Computed values

When the (021) surface of Cu4Te3S in Pmn21 is calculated with r2SCAN+rVV10 (remark: perhaps lowered by a distortion), the surface energy per unit area is 0.50 J m-2. We ran HSE06 hybrid DFT on Mo on Zr's site in ZrO2 in Pca21 and found that its ZPL energy for electron capture by the +1 charge state is 2.93 eV, its lattice relaxation energy for electron capture by the +1 charge state is 1.01 eV, its mean phonon energy ħω for electron capture at q = +1 is 79 meV, its lower-bound Huang-Rhys factor for capture of an electron by the defect with charge +1 is 12.9, its classical CC-diagram barrier to nonradiative electron trapping by a defect of charge +1 is 0.91 eV and its peak photon energy emitted if electron capture by the +1 charge state is radiative is 1.92 eV. When a platinum atom occupying a niobium lattice site (7-fold site) in niobium selenide Nb₅Se₄ in I4/m (1 of 15 replaced) is calculated with HSE06 hybrid DFT, the substitutional energy is 1.32 eV. We ran PET-OMat-S (machine-learned potential) on WCoCuAl in P4mm and found that its average volume per atom is 13.0 A^3/atom. We ran r2SCANh on scheelite-type barium molybdate(VI) and found that its calculated lowest direct bandgap is 5.44 eV, its calculated band gap including spin-orbit coupling is 5.43 eV, its ρ_calc is 4.93 g/cc and its energy above the lowest-energy combination of other phases is -119 meV per atom. Experiment gives it an optical gap of 4.5 eV (scheelite, powder, ball-milled 5 h at 500 rpm, crystallite size 24 nm, UV-Vis absorption) and a density of 4.975 g/cm³ (scheelite). When largely disordered Sc₃Al/a-HfO₂, interfacial oxygen 2 nm⁻² is calculated with r2SCAN with HSE06 band edges (remark: a learned potential made the glass; doubtful), the hole Schottky barrier is 4.478 eV. We ran GFN1-xTB (tight binding) on AlB₄N₃P₂ in R3m (-3% equibiaxial strain in (0001)) and found that its ΔE vs. the undeformed cell is 24.14 meV per atom and its mean in-plane normal stress in the tension-positive convention is -14.12 GPa. We ran r2SCAN meta-GGA on Sm₃SbO₃ in C2/m and found that its average on-site force constant of Sm is 177 N/m, its average on-site force constant of Sb is 87 N/m and its average on-site force constant of O is 142 N/m. When the manganese chromium fluoride MnCrF₅ in C2/c is calculated with r2SCAN+U, the average volume per atom is 12.9 A^3/atom. Experiment gives it a volume of 12.86 Å³/atom (diffraction). We ran r2SCAN+rVV10 on the zirconium tantalum sulfide ZrTaS₄ in P2/m and found that its Bader partial charge averaged over Zr sites is 2.08 e, its Bader partial charge averaged over Ta sites is 2.05 e and its Bader partial charge averaged over S sites is -1.03 e. We ran r2SCAN + SOC on the tantalum iron carbide Ta₄FeC₂ in Cmcm and found that its orbital magnetic moment of iron with spins along the b axis is 0.095 μ_B and its Fe orbital moment for magnetization along the a axis is 0.097 μ_B. We ran r2SCAN+U on SrGeMoO₅ in C2/c (remark: elastically unstable) and found that its single-crystal elastic constant C11 is 184 GPa, its single-crystal elastic constant C12 is 75.6 GPa, its single-crystal elastic constant C13 is 57.8 GPa, its single-crystal elastic constant C22 is 232 GPa, its single-crystal elastic constant C23 is 75.7 GPa and its single-crystal elastic constant C33 is 213 GPa. When hexagonal lanthanum oxysulphide is calculated with r2SCAN meta-GGA, the average linear thermal expansivity at T = 300 K is 9.4 ×10⁻⁶ K⁻¹, the mean coefficient of linear thermal expansion from 300 to 1000 K is 10.1 ×10⁻⁶ K⁻¹, the direction-averaged linear thermal expansivity at 300 K from a full quasi-harmonic calculation is 9.8 ×10⁻⁶ K⁻¹, the Grüneisen parameter γ at 300 K is 1.57, the thermal pressure coefficient at 300 K is 2.9 MPa/K and the zero-point volume expansion is 0.50 % of volume. In the lab, La2O2S (P-3m1) shows a linear thermal expansion coefficient of 6 10⁻⁶/K (hexagonal, single crystal, along c). We ran r2SCAN+rVV10 on InSb₄S₇ in P-3m1 and found that its N(E) within ~0.4 eV of EF is 0.243 states/eV per atom. When the cesium thulium uranium selenide Cs₂Tm₂USe₆ in C2/m is calculated with r2SCAN+rVV10 (remark: 4f levels left out), the energy above hull (E_hull) is 0.0 meV per atom, the ρ_calc is 5.88 g/cc, the total magnetization excluding 4f moments is 0.00 μB per formula unit and the ΔEf with SOC is -1.889 eV per atom. When Zn₁₆ReP₇N₂₄ in Pm (gap: own, wavelength: 589, thickness: 500) is calculated with r2SCAN with independent particles and r2SCANh's gap, where absorption reaches 1 per μm (remark: by direct transitions alone, 1.34 eV above the indirect gap), the photon energy at which the absorption coefficient reaches 1 μm⁻¹ is 2.91 eV. We ran r2SCAN meta-GGA on the chromium manganese gallium nitride Cr₂MnGaN in Pmm2 and found that its D(EF) is 0.57 per eV per atom. When the potassium niobium ruthenium oxide K₂NbRuO₆ in Fm-3m is calculated with DFT-LDA, the N(E) within ~0.4 eV of EF is 0.483 states/eV per atom. When Bi₆TiO₈(PO₄)₂ in C2 is calculated with r2SCAN meta-GGA, the average volume per atom is 13.8 A^3/atom. When the potassium calcium technetium oxide K₃Ca₂TcO₆ in C2/m is calculated with r2SCAN meta-GGA, the net magnetic moment μ is 0.00 Bohr magnetons per atom. When intermetallic La₂Rh₂Ga (001) in Cmce (outermost layer a half layer of La, subsurface Ga and, on the other side, outermost layer a half layer of La, subsurface 2 Rh) is calculated with r2SCAN meta-GGA, the mean surface energy γ is 1.11 J m-2 and the directionally averaged mean tensile surface stress f is 1.9 N/m. We ran r2SCAN+U on NiNb₂Te₂O₁₀ in P-1 and found that its electron band mass is 1.50 mₑ. When m-lanthanum orthoniobate is calculated with HSE06 hybrid DFT, the calculated lowest direct band-gap energy E_dir is 5.529 eV. When it is measured, the band gap is 4.35 eV (monoclinic fergusonite, powder, UV-vis diffuse reflectance). We ran r2SCAN+rVV10 on KC6O3NH2Cl2 in P-1 and found that its electric field gradient (EFG) Vzz at potassium nuclei is 1.63 ×10²¹ V/m², its EFG asymmetry parameter η at the K site is 0.99, its size of the K NMR quadrupolar coupling CQ is 2.37 MHz, its position of the highest-frequency peak in the potassium NQR spectrum is 1.37 MHz, its electric field gradient (EFG) Vzz at nitrogen nuclei is -2.08 ×10²¹ V/m² and its EFG asymmetry parameter η at the N site is 0.98.